DFT results

* 4H-SiC crystal grown in hydrogen (10^−1 bar, 2000 °C, anion share 1) with Al incorporated at 10^20.7 cm⁻³ and then heat-treated at 1200 °C: VASP (PBEsol with hybrid band edges) (remark: hydrogen from H2 or its compound with the anion, whichever gives it the lower chemical potential) log₁₀ of the hole density in cm⁻³ 18.29, acceptor depth 0.354 eV, log₁₀ of the concentration of compensating charges in cm⁻³ 19.3, chemical potential excess over saturation 0.431 eV
* LiAuI4 [No. 14], sheet, layer count 2: PBE+D3(BJ) cleavage energy Ecl 0.31 J/m^2
* RbTlBr3 [No. 14]: r2SCAN+rVV10 mass per unit volume 4.68 g/cm³, formation energy with respect to competing phases 117 meV per atom, atomization energy per atom 2.67 eV atom⁻¹
* Li3Zn2Sn4 [No. 194]: r2SCAN meta-GGA mean atomic volume 21.6 Å^3/atom [lab value: volume 21.82 Å³/atom (293 K, diffraction)]
* P8S19 [R3]: r2SCAN+D4 mean atomic volume 30.8 Å^3/atom
* MnBr2 [No. 60]: r2SCAN+U+rVV10 mean atomic volume 25.9 Å^3/atom
* LiCa2In [No. 63]: r2SCAN meta-GGA mass per unit volume 2.86 g/cm³, formation energy with respect to competing phases 48 meV per atom, atomization energy per atom 2.38 eV atom⁻¹, Fermi-level density of states 0.77 per eV per atom
* Ca2Mn3Si5N10 [P1]: r2SCAN meta-GGA mass per unit volume 3.84 g/cm³, formation energy with respect to competing phases 74 meV per atom, atomization energy per atom 5.38 eV atom⁻¹